Simulation summary

1. (001)-oriented MoSi2-type OsAl₂ surface: RPBE adsorption energy of N by RPBE -0.92 eV, adsorption energy of O by RPBE -1.54 eV, adsorption energy of N less that of O by RPBE 0.61 eV
2. rutile TiO2 [P42/mnm], Zn substituting for Ti, 1 in 8: PBEsol computed widest gap near the Fermi level 2.094 eV, computed gap between filled and empty levels 0.000 eV [experimental value: undoped TiO2 (rutile, P42/mnm): band gap 3.0 eV (direct)]
3. TiTaMnRh [P4mm]: r2SCAN wavelength (dip in reflectance) 620 nm, reflectance (dip in reflectance) 51 %
4. LaOF(001) on top of Ru(10-10): r2SCAN+rVV10 (remark: an idealized interface; this method failed its lab check) inverse interface capacitance with relaxed ions 0.2 m²/F, added equivalent oxide thickness with relaxed ions 0.1 Å
5. Zr₀.₃₃₃₃O₀.₆₆₆₇ glass, Al interstitial defect (Alᵢ): HSE06 (remark: this method missed its lab check; a learned potential made the glass; only 2 of 6 sites gave a value) standard deviation over sites of the vertical level above valence band (charge +2 to +3) 0.57 eV
6. MgBe₃Te₄ [I-42m]: r2SCAN+rVV10 volume 25.0 Å³ per atom
7. Tl3SeO4F [I4/mcm]: SevenNet-l3i5 (machine-learned potential) energy of formation -1.03 eV per atom
8. ScCoPt₂ [P4/mmm]: r2SCAN field gradient Vzz (Sc) -1.17 ×10²¹ V/m², field gradient's asymmetry (Sc) 0.80, quadrupole coupling size (Sc) 6.21 MHz, highest NQR line (Sc) 1.24 MHz, field gradient Vzz (Co) 2.17 ×10²¹ V/m², field gradient's asymmetry (Co) 0.03
9. CaV₂O₂F₈ [C2/m]: r2SCAN+rVV10 shifted to the HSE06 gap onset of direct absorption at 1 per μm 5.38 eV, computed onset above band gap 0.13 eV, onset of direct absorption at 10 per μm 6.26 eV, direct absorption at 589 nm 0.00 per μm, efficiency of an ideal solar cell 0.5 μm thick by direct absorption 0.0 %
10. boron monoselenide [R-3m], two-dimensional (2D) nanosheet, 2-layer slab: r2SCAN+D3(BJ) cleavage energy 0.30 J/m²
11. Y₂Pt₆Al [C2/m], (001) in-plane biaxial strain of -0.75%: PBEsol density of states within about 0.2 eV of the Fermi level 0.450 states/eV per atom, energy relative to the unstrained cell 1.993 meV/atom, mean in-plane stress, positive in tension -2.412 GPa
12. KMg₂BO₃Br₂ [R32]: r2SCAN+D3(BJ) (remark: doubtful: it includes the strain energy of another functional's geometry) energy of formation -2.54 eV per atom
13. C₆H₄MoN₆O₈Zn₂ [I-42m]: r2SCAN+rVV10 and r2SCAN (remark: signs depend on the cell's orientation) piezoelectric stress coefficient (e14) 0.00 C/m², piezoelectric stress coefficient (e36) 0.08 C/m²
14. bismuth zinc titanate [I4mm]: r2SCAN hole mass (in the ab plane) 1.5 m_e, hole mass (along c) 11 m_e
15. BaMgSi [Pnma], temp. 600 K: r2SCAN median free path (heat carriers) 14 nm, median speed (heat carriers) 2.3 km/s, median lifetime (heat carriers) 5.3 ps
16. vacancy-ordered double perovskite cesium tellurium bromide, geometry from r2SCAN plus rVV10 nonlocal correlation: G0W0 from r2SCAN, plus r2SCAN's shift by spin-orbit coupling computed least direct gap 3.58 eV
17. PdGeIrO₆ [P-31c]: r2SCAN resistivity times mean free path along worst axis 45.4 ×10⁻¹⁶ Ω m², spin polarisation of current -100 %
18. CuTa2S6 [C2/m]: r2SCAN+rVV10 density 5.87 g/cm³
19. NaMgPuCl₆ [P-31c]: r2SCAN+U nearest neighbours (Mg–Cl) 2.52 Å, nearest neighbours (Pu–Cl) 2.74 Å, nearest neighbours (Na–Cl) 2.86 Å
20. CoNi₂ [I4/mmm]: r2SCAN with spin–orbit coupling orbital moments (spins along c, Co) 0.083 μB, orbital moments (spins along c, Ni) 0.046 μB, orbital moments (spins along a, Co) 0.066 μB, orbital moments (spins along a, Ni) 0.041 μB
21. Ag6In [C2/m]: MACE-MPA-0 (machine-learned potential) bulk modulus 76 GPa
22. Mg₂Ta₂O₅ [P-1]: r2SCAN density 8.09 g/cm³, energy above competing phases 65 meV/atom, cohesive energy 6.49 eV/atom, states at Fermi level 0.08 per eV per atom
23. MgTaCo₂ [P4/mmm]: r2SCAN shear modulus 80.3 GPa, Young's modulus 196 GPa, Poisson ratio 0.22, density 9.21 g/cm³, hydrostatic bulk modulus 113 GPa, universal anisotropy index 0.15
24. Zn₃(VO)₂(PO₄)₄ [Fmm2]: r2SCAN (remark: has imaginary modes) most imaginary phonon frequency -38 cm-1, highest phonon frequency 1354 cm-1, highest longitudinal phonon frequency at gamma 1354 cm-1
25. arsenic substitutional impurity on the silicon site at the interface between Mo(110) and 4H-SiC(0001), sheet concentration of 1.22×10¹⁴ atoms/cm²: HSE06 (remark: the reference site may not be converged; a lone dopant may differ; an idealized interface; the same calculation in r2SCAN failed its lab check on Si and Ge) segregation energy (from the interior of 4H-SiC) -2.31 eV
26. Ag1.5Cu1.5PS4 [Pmn21], random alloy: HSE06 gaps to the conduction edge at other points (near k = (0, 0, 0.4)) 2.61 eV
27. gold(I) iodide [P4₂/ncm]: r2SCAN+rVV10 vibrational free energy (50 K) 12 meV/atom, vibrational free energy (100 K) 0.0 meV/atom, vibrational free energy (200 K) -40 meV/atom, vibrational free energy (298 K) -91 meV/atom, vibrational free energy (600 K) -292 meV/atom, vibrational free energy (1000 K) -619 meV/atom
28. Cs₃KAu₄ [Pmmm]: r2SCAN energy of formation -0.33 eV per atom
29. SrMoO4 [P21/c], F on O's site, site 4e at 0.34 0.6 0.01: r2SCAN with HSE06 band edges (remark: further charges may be stable) unpaired electrons (charge +1) 0.00, unpaired electrons (charge 0) 1
30. Cu₂CdSiS₄ [Pmn2₁]: r2SCAN powder d 2.96 pm/V, largest d with pump and harmonic polarised alike 6.72 pm/V, Miller ratio 0.016 pm/V
31. Sr2F5 [R3m]: r2SCAN volume 14.3 Å³ per atom
32. aragonite-type strontium carbonate: RPBE bulk modulus 49 GPa [experimental value: bulk modulus 62 GPa (powder, high-pressure X-ray diffraction)]